{"compound": "Sc₅FeAg₄", "space_group": "P4/mmm, #123", "method": "r²SCAN", "average volume per atom [A^3/atom]": 19}
{"compound": "Ba₂Co₂F₁₁", "space_group": "P3₂, #145", "method": "r2SCAN+U", "average volume per atom [A^3/atom]": 15}
{"compound": "Y₄GeSb₂Se", "space_group": "P2/m, #10", "method": "r2SCAN+rVV10", "average volume per atom [A^3/atom]": 27}
{"compound": "Mn₄Pd₃Ni", "space_group": "P4/mmm, #123", "method": "HISS", "average volume per atom [A^3/atom]": 15}
{"compound": "Tl₂Sn₂S₅", "space_group": "C2/c, #15", "method": "r2SCAN+rVV10", "average volume per atom [A^3/atom]": 26, "measured": "volume 25.97 Å³/atom (diffraction)"}
{"compound": "NaGeB₃O₇", "space_group": "Pna2₁, #33", "method": "r²SCAN", "average volume per atom [A^3/atom]": 12}
{"compound": "B2PAs", "space_group": "P3m1", "method": "PET-OMat-S (machine-learned potential)", "average volume per atom [A^3/atom]": 13}
{"compound": "Sr₄GaTaO₈", "space_group": "Cmmm, #65", "method": "r²SCAN", "average volume per atom [A^3/atom]": 14}